Calculated properties

Task: estimate the PBEsol with the coupling to phonons result for HfTaNb2 [Fm-3m].
Answer: electronic heat capacity coefficient γel 55.29 mJ/(mol K²)

Q: What does HSE06 give for Ca3ScTe4 [Cmmm]?
A: The maximum magnitude of the atomic-sphere moment μ(Sc) is 0.13 Bohr magnetons.

Q: What does r2SCAN give for Ta5Al3 [Cmmm]?
A: The average net Bader charge per Ta atom is -0.14 e and the average net Bader charge per Al atom is 0.23 e.

Task: estimate the r2SCAN result for PbLa3VO8 [Cmcm] (absolute temperature 300 K).
Answer: κ-weighted median phonon group velocity for transport along the least conductive direction 1.6 km s⁻¹ and κ-weighted median phonon lifetime for transport along the least conductive direction 13 ps

Task: estimate the r2SCAN result for La3Ni2Zn4 [C2/m].
Answer: maximum ρλ over the transport axes 18.4 ×10⁻¹⁶ Ω m²

Q: What does r2SCAN+rVV10 give for Pb4SO3 [Pm]?
A: The volume per atom is 22.1 Å³/atom.

Q: What does r2SCAN with spin–orbit coupling give for conduction-band electrons in Bi2O2S [Pnnm] (remark: The undoped crystal's own electrons and holes change the coefficient by 10 μV/K or more up to 10¹⁸ per cm³ at 900 K, and the second set's often at heavier doping and lower temperature too. Those values hang on the gap, and on giving electrons and holes the same relaxation time. r2SCAN usually makes a gap too narrow. HSE06 gives these bands a gap of 1.25 eV)?
A: The highest power factor normalised by the relaxation time at 300 K with a Seebeck coefficient of magnitude no less than 100 microvolts per K is 2.1 ×10¹⁰ W/(m K² s), the highest power factor normalised by the relaxation time at 600 K with a Seebeck coefficient of magnitude no less than 100 microvolts per K is 5.9 ×10¹⁰ W/(m K² s) and the highest power factor normalised by the relaxation time at 900 K with a Seebeck coefficient of magnitude no less than 100 microvolts per K is 19 ×10¹⁰ W/(m K² s).

Q: What does r2SCAN+rVV10 give for La4BiSbTe2 [P2/m]?
A: The occupied Bi 6p band center relative to the Fermi level is -2.33 eV, the number of electrons in occupied 5s states per Sb atom is 1.5, the occupied Sb 5s band center relative to the Fermi level is -9.31 eV, the number of electrons in occupied 5p states per Sb atom is 3.7, the occupied Sb 5p band center relative to the Fermi level is -2.46 eV and the number of electrons in occupied 5s states per Te atom is 1.6.

Task: estimate the PBEsol result for SrCaSn2TeS3 [Pm].
Answer: lowest zone-center optical phonon frequency (negative if imaginary) 35.21 cm^-1

Task: estimate the MS-B86bl result for V5Pd [Cmmm] (uniaxial [001] strain of -0.75%).
Answer: DOS near EF (about ±0.2 eV) 0.906 states/eV per atom

Q: What does r2SCAN+U give for AgMnCrCl6 [P-31c]?
A: The effective valence band density of states (300 K) is 7.1e+19 cm⁻³, the splitting between the top valence band and the next same-spin band is 0.00 eV and the absolute energy difference between the majority- and minority-spin VBMs is 0.40 eV.

Q: What does PBEsol give for BaSrO2 [P-6m2]?
A: The calculated direct gap Eg,dir is 2.845 eV.

Task: estimate the HSE12 result for a (110)-oriented Ta5W4Pt surface [P4/mmm] (9.1 Å thick film) (remark: doubtful: it includes the strain energy of another functional's geometry).
Answer: surface energy σ 3.05 J/m2

Q: What does r2SCAN give for a (010)-oriented Mn6Rh5Pd surface [Cmmm] (12.7 Å thick film)?
A: The surface energy σ is 2.02 J/m2.

Q: What does r2SCAN give for Ti6CBi [R-3m]?
A: The N(EF) is 0.47 per eV per atom.

Q: What does r2SCAN give for Li3Pa3USe8 [R-3m]?
A: The N(EF) is 0.37 per eV per atom.

Q: What does r2SCAN give for Ni4Au2Si7 [C2/m]?
A: The elastic constant C11 is 253 GPa, the elastic constant C12 is 90.9 GPa, the elastic constant C13 is 120 GPa, the elastic constant C22 is 310 GPa, the elastic constant C23 is 110 GPa and the elastic constant C33 is 308 GPa.

Task: estimate the r2SCAN result for Y2NiGe [P2_1/m].
Answer: mean Y Bader volume 16.8 Å³, mean Ni Bader volume 24.0 Å³ and mean Ge Bader volume 29.3 Å³

Task: estimate the r2SCAN+rVV10 result for Sr4Se3S [R-3m].
Answer: electron density-of-states effective mass 0.99 m_e, CB effective density of states at 300 K 2.5e+19 cm⁻³, energy offset of the second conduction band from the first 0.87 eV, hole mass 0.91 m_e, DOS effective mass m*_DOS (holes) 1.4 m_e and effective valence band density of states (300 K) 4.3e+19 cm⁻³

Q: What does r2SCAN give for TiTaNiAu [P4mm]?
A: The number of electrons in occupied 5d states per Au atom is 9.5 and the occupied Au 5d band center relative to the Fermi level is -5.50 eV.

Q: What does r2SCAN+U give for Bi25FeO39 [R3]?
A: The hull distance is 7 meV per atom, the calculated density is 9.13 g/cm^3 and the ΔHf (incl. SOC) is -1.216 eV atom⁻¹.
As measured, Bi25FeO39 (I23) has a formation enthalpy of -7701 kJ/mol, or -1.228 eV/atom (298.15 K, solution calorimetry).

Q: What does r2SCAN and r2SCAN+rVV10 give for CaIn2Se4 [Cccm]?
A: The highest infrared-active longitudinal optical mode frequency is 245 cm^-1.

Task: estimate the r2SCAN+rVV10 result for HgCd4Cl8 [C2/m].
Answer: enthalpy of formation -1.28 eV atom⁻¹

Task: estimate the r2SCAN result for Cs2K2NiO4 [Cm].
Answer: volume per atom 21.1 Å³/atom

Task: estimate the LDA result for 1T-PtS2 [P-3m1] (under +1.12% shear between [1-100] and [0001]) (remark: doubtful: it relaxed to a cell whose proportions differ from the given one's by over 8%).
Answer: lowest zone-center optical phonon frequency (negative if imaginary) 296.5 cm^-1

Q: What does HSE06 give for a (100)-oriented InAu7Ge2 surface [I4/mmm] (8.7 Å thick film)?
A: The calculated band-gap energy is 0.00 eV.

Q: What does r2SCAN+SOC give for Li3Zn [P6_3/mmc]?
A: The DOS near EF (about ±0.2 eV) is 0.365 states/eV per atom.

Task: estimate the r2SCAN+U shifted to the HSE06 gap result for Sr4Fe4O11 [Pnnm].
Answer: calculated onset energy in excess of the band gap Eg 0.09 eV, optical absorption edge at 10 μm⁻¹ (direct transitions only) 1.08 eV, direct contribution to the absorption coefficient at 589 nm 19 per μm and ideal PCE at 0.5 μm absorber thickness (direct transitions only) 20.3 %

Task: estimate the r2SCAN result for CaEu(OH)2I2 [Cm].
Answer: hole effective mass along [010] 23 m_e

Q: What does r2SCAN and r2SCAN+rVV10 give for C4H4O4N2 [P2_1/c]?
A: The static relative permittivity is 4.4.

Task: estimate the r2SCAN shifted to the HSE06 gap result for Li3PrP2 [P-3m1].
Answer: long-wavelength refractive index 3.28, high-frequency dielectric constant ε∞ 10.7, refractive index at 589 nm 3.84, birefringence Δn at long wavelengths 0.024, birefringence at 589 nm 0.219 and optical absorption edge at 1 μm⁻¹ (direct transitions only) 1.36 eV

Task: estimate the r2SCAN result for AgCd2GaS4 [I-42m].
Answer: enthalpy of formation -0.72 eV atom⁻¹